Calculated properties

barium niobium oxide (BaNb₂O₄) (space group Pbcm); DFT-r2SCAN; total (electronic + ionic) dielectric constant: 13.5
Ir₂AgZn₃ intermetallic (space group Cmmm); DFT-r2SCAN; imaginary dielectric function ε2 (interband only) at 0.5 eV: 28; imaginary dielectric function ε2 (interband only) at 0.75 eV: 25; imaginary dielectric function ε2 (interband only) at 1 eV: 29; imaginary dielectric function ε2 (interband only) at 1.25 eV: 24; imaginary dielectric function ε2 (interband only) at 1.5 eV: 22; imaginary dielectric function ε2 (interband only) at 2 eV: 22
scandium indium nitride (Sc₂InN₃) (space group Immm), uniaxial strain ε = +1% along [100]; r2SCANh; calculated band gap: 2.23 eV
silver zinc titanium telluride (Ag₂ZnTiTe₄) (space group I4̄); DFT-r2SCAN; formation energy: -0.41 eV atom⁻¹
B3 magnesium telluride, under uniaxial strain of +2% in the [001] direction, other dimensions fixed; PET-MAD-S 1.6 (machine-learned potential); strain energy: 1.951 meV/atom; σ_uniaxial (tensile > 0): 0.876 GPa
BaMoSiO₆ (space group Fddd); derived from HSE06, and from the study of self-trapping (r2SCAN, with the carrier's self-interaction removed), with any spin-orbit correction; calculated self-trapped electron level above the VBM (any SOC correction included in the gap): 2.39 eV
AuZr4N3 (space group P63/mmc); DFT-r2SCAN; Re(ε) at 633 nm: -6.7; imaginary part of the dielectric constant at a wavelength of 633 nm: 14
Zr–Si–Ta–O glass (18.1 at.% Zr, 11.8 at.% Si, 3 at.% Ta and 67.2 at.% O); r2SCAN+rVV10 (remark: a learned potential made the glass); harmonic cV at 500 K: 0.592 J g⁻¹ K⁻¹; harmonic cV at 600 K: 0.619 J g⁻¹ K⁻¹
Cu2CdGeS4 (space group I-42m), (001) surface; DFT-r2SCAN; surface ionisation energy: 5.09 eV
Bi₆S₂Te₇ (space group C2/m), -4.5% isotropic strain within the (100) plane; GFN1-xTB (tight binding); volume: 28.5 Å³/atom
La5GaTe4 (space group I4/m); r2SCAN+rVV10; modulus of elasticity in shear: 30.2 GPa; tensile modulus: 77.0 GPa; Poisson's coefficient ν: 0.28; theoretical density: 6.33 g cm⁻³; hydrostatic bulk modulus: 57.1 GPa; universal elastic anisotropy (AU): 2.5
BiP (space group C2/m); DFT-PBEsol; magnetization M: 0.00 μB/atom
FeCoB glass (atomic ratio Fe:Co:B = 74:16:10); DFT-r2SCAN (remark: a learned potential made the glass); density (d): 7.657 g cm⁻³; mean coordination: 12.425; bond length averaged over all bonds: 2.525 angstrom; formation energy relative to the pure elements: 0.070 eV atom⁻¹
ScRuRhAl intermetallic (space group F4̄3m); DFT-r2SCAN; D(EF): 0.58 per eV per atom
Zr6Os7Al16 (space group Fm-3m); DFT-r2SCAN (remark: metallic, and in good metals electrons carry most of the heat); K/G: 2.19; longitudinal wave speed cL: 5.77 km s⁻¹; transverse sound velocity: 3.07 km s⁻¹; average speed of sound: 3.43 km s⁻¹; θ_Debye: 405 K; minimum phonon thermal conductivity: 1.0 W/m-K
europium manganite (space group Pnma); LAK; formation energy: -2.72 eV atom⁻¹
PdPt intermetallic (space group I4₁/amd); DFT-r2SCAN; magnetization M: 0.47 μB/atom
SnPo (space group Fm3̄m); r2SCAN+rVV10; theoretical density: 8.07 g cm⁻³; E_hull (compound itself excluded from the hull): -36 meV/atom; cohesive energy (E_coh): 3.10 eV atom⁻¹; electronic DOS g(EF): 0.01 per eV per atom
SrMg(110) on a TiO₂(101) [I4₁/amd] substrate; r2SCAN+rVV10 (remark: this method failed a lab check: work of separation); work of separation W_sep: 1.89 J/m^2
LaTiIr₂Zn intermetallic (space group I4̄m2); DFT-r2SCAN; modulus of elasticity in shear: 27.1 GPa; tensile modulus: 76.4 GPa; Poisson's coefficient ν: 0.41; theoretical density: 11 g cm⁻³; hydrostatic bulk modulus: 137 GPa; universal elastic anisotropy (AU): 0.80
SrMg₂PAs (space group I4mm); DFT-r2SCAN; CBM effective mass: 0.29 m_e
Ni0.25Co0.75Ta2O6 (space group P42/mnm), random alloy; r2SCAN+U; mean abs. μ_spin in Co spheres: 2.62 μB; mean abs. μ_spin in Ni spheres: 1.72 μB
LuZnSn2 (space group P4/nmm); DFT-r2SCAN; superconducting Tc for a Coulomb pseudopotential of 0.10: 2.0 K; superconducting Tc for a Coulomb pseudopotential of 0.16: 0.91 K
dipotassium pentaselenide (space group P2₁2₁2₁); r2SCAN+rVV10; theoretical density: 3.87 g cm⁻³; E_hull (compound itself excluded from the hull): 8 meV/atom; cohesive energy (E_coh): 2.88 eV atom⁻¹
palladium scandium oxide (Pd₆ScO₈) (space group Fm3̄m); DFT-r2SCAN; principal EFG component Vzz at the Sc site: 0.00 ×10²¹ V/m²; principal EFG component Vzz at the O site: -8.40 ×10²¹ V/m²; ηQ(O): 0.00; size of the O NMR quadrupolar coupling CQ: 5.20 MHz; highest O NQR frequency: 1.56 MHz
Ti6IrCu (space group I4/mmm); DFT-r2SCAN; reflectivity for light of wavelength 450 nm: 52 %; reflectivity for light of wavelength 550 nm: 55 %; reflectivity for light of wavelength 633 nm: 60 %; reflectivity for light of wavelength 650 nm: 60 %
MnAuSn intermetallic (space group F4̄3m); DFT-r2SCAN; magnetisation μ0M: 0.77 T; spin polarization ratio at the Fermi level: 25 % [experiment: saturation moment per atom = 1.267 μB (saturation magnetisation)]
Pd4Te3Br4 (space group P-1); r2SCAN+rVV10; K/G: 2.40; longitudinal wave speed cL: 2.40 km s⁻¹; transverse sound velocity: 1.25 km s⁻¹; average speed of sound: 1.39 km s⁻¹; θ_Debye: 139 K; minimum phonon thermal conductivity: 0.30 W/m-K
Ce₂PtIn₈ intermetallic (space group P4/mmm); DFT-r2SCAN; Ce 5d PDOS per atom integrated over occupied states: 2.5; centre of gravity of the occupied Ce 5d states with respect to the Fermi energy: -2.37 eV; Ce 4f PDOS per atom integrated over occupied states: 1.1; centre of gravity of the occupied Ce 4f states with respect to the Fermi energy: -0.45 eV; Pt 5d PDOS per atom integrated over occupied states: 9.0; centre of gravity of the occupied Pt 5d states with respect to the Fermi energy: -3.80 eV
barium platinum zirconium oxide (Ba₂PtZrO₆) (space group Fm3̄m), Zr_Pt defect, under the most favorable growth conditions for the defect; r2SCAN with HSE06 band edges; energy of formation for net charge 0 with the electron chemical potential at the VBM: -0.09 eV
C4H8Cl3NO (space group Cc); r2SCAN+rVV10 shifted to the HSE06 gap; static refractive index n(0): 1.62; high-frequency relative permittivity: 2.62; index of refraction at 589 nm: 1.64; static electronic birefringence: 0.126; birefringence at 589 nm: 0.134; Abbe no.: 49
silver copper osmium chloride (AgCuOsCl₆) (space group P3̄1c); DFT-r2SCAN; NN Os–Cl separation: 2.35 angstrom; NN Cu–Cl separation: 2.46 angstrom; NN Ag–Cl separation: 2.74 angstrom